Formula  Symmetry  Case  Theory  Remark  Calculated band gap [eV]  experiment
Ba2Cu2Cd2S5  C2/m  -2% uniaxial strain along [001]  HSE06  -  2.19  unstrained Ba2Cu2Cd2S5 (C2/m): band gap 2.21 eV (UV-vis diffuse reflectance)
thorium tantalum oxide Th$_2$Ta$_2$O$_9$  C222$_1$, No. 20  -  HSE06  -  4.95  -
molybdenum(VI) sulfide  Pbcn, No. 60  -  r²SCAN  doubtful  1.25  -
Ir-Co-Ni-Al compound IrCoNi$_2$Al$_4$  I4mm, No. 107  (100) slab, t$_{film}$ = 8.0 Å  HSE06  -  0.00  -
Fe$_6$CN$_2$  C2/m, No. 12  -  r²SCAN  -  0.00  -
BTeF  Amm2, No. 38  -  PBEsol+D3(BJ)  doubtful: it relaxed to a cell whose proportions differ from the given one's by over 8%  0.80  -
strontium calcium gold antimonide SrCaAuSb  P4/nmm, No. 129  -  r2SCANh  -  1.00  -
AlSiTe$_3$  C2/m, No. 12  -  evGW@r2SCAN  -  1.94  -
Zn(IO3)2·2H2O  P-1  -  HSE06  -  4.77  -
magnesium zirconium nitride MgZrN$_2$  I4$_1$/amd, No. 141  -  HSE06  -  1.60  -
Al$_3$Ga$_2$InAs$_4$Sb$_2$  Cm, No. 8  uniaxially strained by +3% along [100], zero transverse strain  PBEsol+D3(BJ)  -  0.00  -
Rh4Au2Ni5  P-1  on the lattice of Co2Rh4Ni5  HSE06  -  0.00  -
mercury(II) metavanadate  P$\bar{1}$, No. 2  -  HSE06  -  3.75  -
protactinium tin oxide Pa$_2$Sn$_4$O$_9$  P1, No. 1  -  r²SCAN  -  1.30  -
ordered Cs$_3$Au$_2$Br$_{0.5}$Cl$_{0.5}$  I4/mmm, No. 139  -  DD-RSH-CAM  -  2.58  -
lithium nickel aluminum oxide Li$_5$Ni$_4$AlO$_{10}$  P1, No. 1  -  HSE06  -  2.23  -